Computed values

Formula  Space group  Case  Method  Remark  Result  expt.
LaN4Ta2  Cmcm, no. 63  Y_{La} defect, 1 in 6  HISS  -  average DOS within approximately ±0.4 eV of the Fermi level 0.121 states/eV per atom  -
Mg2Sr  I4_1/amd, no. 141  -  DFT-r2SCAN  -  average DOS within approximately ±0.4 eV of the Fermi level 0.717 states/eV per atom  -
B2V2Zr  I4/mmm, no. 139  Ta_{V} defect, 1 in 10  r2SCAN+SOC  -  average DOS within approximately ±0.4 eV of the Fermi level 0.486 states/eV per atom  -
Mg3Hf2  R-3m  -  DFT-PBEsol  -  average DOS within approximately ±0.4 eV of the Fermi level 0.653 states/eV per atom  -
CaO8V4  P1, no. 1  neutral v_{O} defect (site 7 of 8), 26-atom cell  DFT-HSE06  -  average DOS within approximately ±0.4 eV of the Fermi level 0.004 states/eV per atom; net μ_spin per cell 14 μB; largest on-site spin moment 1.601 μB  -
Ga4Mn  Im-3m, no. 229  -1% biaxial strain in the (111) plane  rMS-RPBEl  -  average DOS within approximately ±0.4 eV of the Fermi level 0.266 states/eV per atom; largest on-site spin moment 1.509 μB  unstrained Ga4Mn (cubic PtHg4 type, Im-3m): ordered moment = 0.8 μB (for Mn, 1.5 K, neutron powder diffraction)
BaBi4In  F-43m, no. 216  -  DFT-HSE06  doubtful  average DOS within approximately ±0.4 eV of the Fermi level 0.492 states/eV per atom  -
Cu6Zn5Al  C2/m  Mn substituting for Cu (next to 1 Al and 7 Zn), 1 in 18  DFT-HSE06  -  average DOS within approximately ±0.4 eV of the Fermi level 0.183 states/eV per atom; spin polarisation near the Fermi level 2.56 %; net μ_spin per cell 4.214 μB; largest on-site spin moment 4.205 μB  -
SiSn2Ti3Zr3  P-62m, no. 189  Mn_{Zr} defect, 1 in 9  r2SCAN+rVV10  -  average DOS within approximately ±0.4 eV of the Fermi level 0.565 states/eV per atom; spin polarisation near the Fermi level 6.79 %; net μ_spin per cell 2.571 μB; largest on-site spin moment 3.972 μB  -
AlCuPd2  Fmmm, no. 69  -  AM05  -  average DOS within approximately ±0.4 eV of the Fermi level 0.251 states/eV per atom  -
GePd4Pt4Si3  I4mm, no. 107  -  DFT-r2SCAN  -  average DOS within approximately ±0.4 eV of the Fermi level 0.208 states/eV per atom; maximum zone-centre vibrational frequency of the computational cell 440.7 1/cm; mixing energy relative to PdPtGe and PdPtSi in the P4/nmm structure 2.095 meV atom⁻¹  -
Hf2Ir2CoNiAl2  P-4m2  Au substituting for Ir (site 1 of 2), 1 in 8  r2SCAN+rVV10  doubtful  average DOS within approximately ±0.4 eV of the Fermi level 0.368 states/eV per atom; spin polarisation near the Fermi level 29.90 %; net μ_spin per cell 5.859 μB; largest on-site spin moment 1.528 μB  -
Ta4W5  I4/mmm, no. 139  -  DFT-PBEsol  -  average DOS within approximately ±0.4 eV of the Fermi level 0.651 states/eV per atom  -
Y3AgGa12  P4/mmm  neutral Y vacancy (site 1 of 2), 32-atom cell  DFT-r2SCAN  -  average DOS within approximately ±0.4 eV of the Fermi level 0.358 states/eV per atom  -
Cu4Ga8Y  C2/m, no. 12  -  GAM  -  average DOS within approximately ±0.4 eV of the Fermi level 0.284 states/eV per atom  -
GeMo3Nb3Pb  R3, no. 146  -  DFT-r2SCAN  -  average DOS within approximately ±0.4 eV of the Fermi level 0.433 states/eV per atom  -
AlB2-type TaB2  P6/mmm  Al substituting for Ta, 25% Al  HISS  -  average DOS within approximately ±0.4 eV of the Fermi level 0.211 states/eV per atom  -
Pt4V  I4/m, no. 87  -  optB86b-vdW  -  average DOS within approximately ±0.4 eV of the Fermi level 1.158 states/eV per atom  -
Ti2Nb2SeS  Imma  +1.12% shear strain between [010] and [001]  rVV10  -  average DOS within approximately ±0.4 eV of the Fermi level 0.670 states/eV per atom; total energy per atom referenced to zero strain 0.201 meV atom⁻¹; τ_shear 0.315 GPa  -
Ta2NbRu6Pt3  C2/m  at 4 GPa  HSEsol  -  average DOS within approximately ±0.4 eV of the Fermi level 0.458 states/eV per atom  -
Au3GeSr  C2/m, no. 12  neutral Sr_{i} defect, 30-atom cell  r2SCAN+SOC  doubtful: the average over energy may be far from the value at the Fermi level itself, and can even change the other way  average DOS within approximately ±0.4 eV of the Fermi level 0.363 states/eV per atom  -
Sc3Sb2Te  P63/mmc  neutral Te vacancy, 48-atom cell  DFT-PBEsol  -  average DOS within approximately ±0.4 eV of the Fermi level 0.433 states/eV per atom  -
Cu4Si  I4/m, no. 87  -  optPBE-vdW  -  average DOS within approximately ±0.4 eV of the Fermi level 0.270 states/eV per atom  -
CuMnSeTe  Cm, no. 8  -  DFT-PBEsol  -  average DOS within approximately ±0.4 eV of the Fermi level 0.521 states/eV per atom; largest on-site spin moment 3.862 μB  -